Calculated properties

Crystal, Space group, Case, Method, Remark, Result, measured
Au7Ag3, C2/m, -, PBEsol, -, K_0 158 GPa, -
NaSH, P21/m, -, r2SCAN, -, cell volume per atom 17.0 A^3/atom, -
Cr2Zr2TiO12, Pbcn, -, HSE06, -, calculated direct band gap 3.33 eV, -
Ni2AlIn, Pmma, +2.4% shear strain between [010] and [100], MACE-MPA-0 (machine-learned potential), -, elastic strain energy 1.178 meV/atom; shear stress τ 0.984 GPa, -
Cd3AsI2Cl, Pm, -, r²SCAN+rVV10, -, "b-axis hole mass m_h,b 0.16 mₑ; hole band mass in a direction inclined at 11° to [001] 2.1 mₑ; hole effective mass at 11 degrees from the direction perpendicular to the bc plane 3.6 mₑ", -
Th2RuIr3Si4, P-4m2, -, r2SCAN, -, average Bader charge of Th 1.96 e; average Bader charge of Ru -0.86 e; average Bader charge of Ir -2.00 e; average Bader charge of Si 0.74 e, -
K2MgH4, I4/mmm, -, r2SCAN, -, ratio of bulk to shear moduli (K/G) 1.30; longitudinal wave speed c_L 5.52 km s⁻¹; shear sound velocity 3.40 km s⁻¹; mean sound velocity v_m 3.75 km s⁻¹; Debye characteristic temperature 448 K; minimum lattice thermal conductivity 1.1 W/(m K), -
MgAl2Te4, I-42m, at 300 K, r²SCAN+rVV10, -, frequency ω at which the normalized cumulative κ_L of 100 nm grains reaches 50% 54 cm⁻¹; frequency ω at which the normalized cumulative κ_L of 100 nm grains reaches 90% 91 cm⁻¹, -
ScMn2Al4, I4/mmm, -, r2SCAN, -, nearest-neighbour Mn–Mn distance 2.57 angstrom; nearest-neighbour Al–Al distance 2.59 angstrom; shortest Sc–Al bond length 2.79 angstrom, -
CaYIn2, Fm-3m, -, r2SCAN, -, Ca 3d projected DOS at the Fermi level (states/eV per Ca atom) 0.34; Y 4d projected DOS at the Fermi level (states/eV per Y atom) 0.68; In 5s projected DOS at the Fermi level (states/eV per In atom) 0.064; In 5p projected DOS at the Fermi level (states/eV per In atom) 0.35, -
Ni(H3PO4)2(H2PO4)2, P-1, -, r²SCAN+U+rVV10, -, EFG tensor eigenvalue V_zz for Ni -2.89 ×10²¹ V/m²; asymmetry parameter η of the Ni EFG tensor 0.38; absolute value of the nuclear quadrupole coupling constant of nickel 11.3 MHz; highest ν_NQR(Ni) 5.80 MHz, -
Y5ScN6, C2/m, conduction-band electrons, HSE06+SOC, -, Seebeck coefficient at 600 K and a carrier concentration of 1e+18 cm⁻³ -535 μV/K; Seebeck coefficient at 600 K and a carrier concentration of 1e+19 cm⁻³ -338 μV/K; Seebeck coefficient at 600 K and a carrier concentration of 1e+20 cm⁻³ -156 μV/K; Seebeck coefficient at 600 K and a carrier concentration of 1e+21 cm⁻³ -42 μV/K, -
Y3Pd7Si4, C2/m, -, r2SCAN, -, K_0 137 GPa, -
Li8GeO6, P63cm, -, r2SCAN, -, n_o 1.659; n (E ∥ c) 1.664, -
CaNi2(VO)2(PO4)4, Pmc21, -, r²SCAN+U, -, magnetic moment on the nickel atom 1.68 μB, -
Y6AsSe5, C2/m, -, r2SCAN, -, EFG tensor eigenvalue V_zz for As 0.34 ×10²¹ V/m²; asymmetry parameter η of the As EFG tensor 0.22; absolute value of the nuclear quadrupole coupling constant of arsenic 2.54 MHz; highest ν_NQR(As) 1.28 MHz, -
PdCrF6, P-1, -, r²SCAN+U, -, ΔH_f -2.23 eV per atom, -
Fe2CrCSn, P4/mmm, -1.5% uniaxial strain along [001], PET-OMat-S (machine-learned potential), -, minimum optical phonon frequency ω_min at the Γ point (imaginary modes negative) 119.0 cm⁻¹, -
NaCl-type ErBi, -, -, r²SCAN+SOC, "The undoped crystal's own electrons and holes change the coefficient by 10 μV/K or more up to 10²¹ per cm³ at 300 K, up to 10²¹ at 600 K and up to 10²¹ at 900 K, and the second set's often at heavier doping and lower temperature too. Those values, of which some even have their sign reversed, hang on the overlap, and on giving electrons and holes the same relaxation time. r2SCAN can close a real gap. In the DFT code and without spin-orbit coupling, HSE06 gives these bands no gap", S_undoped(300 K) -6 μV/K; S_undoped(600 K) -12 μV/K; S_undoped(900 K) -18 μV/K, -
Y2Ni2Pt5Zn, P4/mbm, -, r2SCAN, -, ρλ along the worst axis 21.0 ×10⁻¹⁶ Ω m²; degree of transport spin polarisation 3 %, -
Li2CeNdSe4, P2/m, -, r²SCAN+rVV10, -, effective mass of electrons at an angle of 9° to [101] 0.54 mₑ; electron mass transverse to that direction 0.53 mₑ, -
Ni9Ga2Sn, P4/mmm, -, r2SCAN, -, unscreened Drude plasma energy 3.18 eV; lowest unscreened intraband plasma energy over electric-field directions 3.04 eV; ħω of the lowest plasmon 17.28 eV; plasmonic FOM (−Re ε/Im ε) at 633 nm 0.53; solar absorptance of an opaque sample 33 %; visible transmittance T_vis at a film thickness of 10 nm 21 %, -
Ca3Fe3SbSi2O14, P321, -, r²SCAN+U, -, μ_0M 0.20 T, -
Ba2Au4ZnSi3, P-4m2, -, r2SCAN, -, elastic stiffness constant C11 134 GPa; elastic stiffness constant C12 42.9 GPa; elastic stiffness constant C13 65.7 GPa; elastic stiffness constant C33 113 GPa; elastic stiffness constant C44 45.7 GPa; elastic stiffness constant C66 23.4 GPa, -
orthorhombic Ca2GeO4(101)/monoclinic Y2GeO5(10-1) interface, -, -, r²SCAN+rVV10 with HSE06 band edges, -, valence band step from Y2GeO5 to Ca2GeO4 -0.719 eV; conduction band step from Y2GeO5 to Ca2GeO4 -1.13 eV, -
chalcopyrite ZnSiAs2, I-42d, at 3 GPa, PBEsol, without LO-TO splitting, maximum zone-center phonon frequency (no LO-TO splitting) 407 cm⁻¹, -
PbCrF5, C2/c, -, r²SCAN+U, -, effective electron mass in the c direction 0.77 mₑ, -
Nb4V3Mn11, P-3m1, -, r2SCAN, -, rigidity modulus 88 GPa; E 208 GPa, -
TaZrWMo, F-43m, -, PBEsol, -, N(E) within ~0.2 eV of E_F 1.133 states/eV per atom; avg. Fermi velocity v_F 5.516 10⁵ m/s; VRH shear modulus G 54.83 GPa; Young's modulus (Voigt–Reuss–Hill average) 151.3 GPa; c11 304.0 GPa; c12 163.3 GPa, -
YNiGe3, Cmmm, -, HSEsol, -, Debye characteristic temperature 425 K, "Debye temperature = 236 K (from the heat capacity, on a single crystal)"
C7H13ClN2O5, P21/c, +1.2% shear strain between [001] and [010], rVV10, doubtful: the cell may not be fully relaxed, longest C bond length in the first coordination shell 1.160 angstrom, -
NbAsO4, P21, -, r2SCAN, -, m_e* along b 0.83 mₑ; electron effective mass m_e* at 4° from c 1.9 mₑ; m_n* at 4° to the bc-plane normal 11 mₑ, -